The ionization potential of strontium is 549 kJ/mol.

What is the ionization potential of oxygen? It is 1314 kJ/mol.